crystal  symmetry  method  volume [Å³/atom]  experiment
TaBO4 (tantalum borate)  I4_1/a, no. 88  HSE06 hybrid DFT  8.1  TaBO4 (I41/amd): volume = 8.82 Å³/atom (diffraction)
Cs2FRbTe  P4/mmm, no. 123  WC  36.6  -
GaLa2Rh4Sb3  P-4m2, no. 115  r2SCAN meta-GGA  21.0  -
BeS6Zn5  P3m1, no. 156  PET-MAD-S 1.6 (machine-learned potential)  18.8  -